Calculated properties

[LDA] tetragonal Zn₂InP₂ [I4/mmm] (remark: without LO-TO splitting): highest zone-center phonon = 281 cm⁻¹
[PBEsol] orthorhombic Ti₃VSi₄ [Pmmm] (remark: without LO-TO splitting): highest zone-center phonon = 410 cm⁻¹
[PBEsol] PtAuAg2 [Pmm2] (remark: without LO-TO splitting): highest zone-center phonon = 181 cm⁻¹
[PBEsol] UPt2In [Fm-3m] (remark: not the ground state; without LO-TO splitting): highest zone-center phonon = 133 cm⁻¹
[r²SCAN] rhombohedral CdAlSbSe [R3m] (remark: without LO-TO splitting): highest zone-center phonon = 341 cm⁻¹
[PBEsol] cubic SrLu₂S₄ [Fd-3m] (remark: without LO-TO splitting): highest zone-center phonon = 329 cm⁻¹
[PET-MAD-S 1.6 (machine-learned potential)] trigonal Ga₂Al₂PSb₃ [P3m1] (remark: without LO-TO splitting): highest zone-center phonon = 408 cm⁻¹
[HISS] Ta2Si [I4/mcm], -1.2% uniaxial strain along [100] (remark: without LO-TO splitting): highest zone-center phonon = 446 cm⁻¹
[PET-MAD-S 1.6 (machine-learned potential)] tetragonal Hf₄MoGe₃ [I4/mcm] (remark: without LO-TO splitting): highest zone-center phonon = 264 cm⁻¹
[r²SCAN] Rh6Sn4B [P63/mmc] (remark: has imaginary modes; without LO-TO splitting): highest zone-center phonon = 641 cm⁻¹
[rVV10] rhombohedral S [R-3], at 0.5 GPa (remark: without LO-TO splitting): highest zone-center phonon = 430 cm⁻¹; vs experiment: S (R-3) at ambient pressure: highest zone-centre phonon = 471 cm⁻¹ (183 K, Raman)
[PET-OMat-S (machine-learned potential)] trigonal MgYAlSn₂ [P3m1], at the lattice parameters of MgYAlGe₂ (remark: without LO-TO splitting): highest zone-center phonon = 312 cm⁻¹
[r²SCAN] orthorhombic Hf₂PdSi₂ [Immm] (remark: without LO-TO splitting): highest zone-center phonon = 461 cm⁻¹
[PBEsol] YAgSe2 [C2/m] (remark: without LO-TO splitting): highest zone-center phonon = 202 cm⁻¹
[PET-OMat-S (machine-learned potential)] Cd2PbSiSb4 [I-42m] (remark: without LO-TO splitting): highest zone-center phonon = 318 cm⁻¹
[EAM (force field)] trigonal NiPdAu₇ [P-31m] (remark: without LO-TO splitting): highest zone-center phonon = 172 cm⁻¹
[SevenNet-l3i5 (machine-learned potential)] hexagonal K₄Na₂AsP [P-6m2] (remark: without LO-TO splitting): highest zone-center phonon = 168 cm⁻¹
[r²SCAN] orthorhombic KAlSeTe [I2₁2₁2₁], under uniaxial strain of +1.2% in the [010] direction (remark: without LO-TO splitting): highest zone-center phonon = 373 cm⁻¹
[PET-OMat-S (machine-learned potential)] tetragonal ZrNbSn₂Sb₂ [P4mm], at the lattice parameters of ZrNbGe₂Sb₂ (remark: without LO-TO splitting): highest zone-center phonon = 270 cm⁻¹
[r²SCAN] cubic Ge₅SiN₈ [F-43m], -1.5% equibiaxial strain in (111) (remark: without LO-TO splitting): highest zone-center phonon = 920 cm⁻¹
[PBEsol] hexagonal YZrB₄ [P6/mmm] (remark: without LO-TO splitting): highest zone-center phonon = 748 cm⁻¹
[AM05] tetragonal Cs₂NaNbSe₄ [I-42m] (remark: without LO-TO splitting): highest zone-center phonon = 311 cm⁻¹
[GAM] cubic ScPdCoIn [F-43m] (remark: without LO-TO splitting): highest zone-center phonon = 238 cm⁻¹
[LDA] cubic IrCu₃ [Pm-3m] (remark: without LO-TO splitting): highest zone-center phonon = 260 cm⁻¹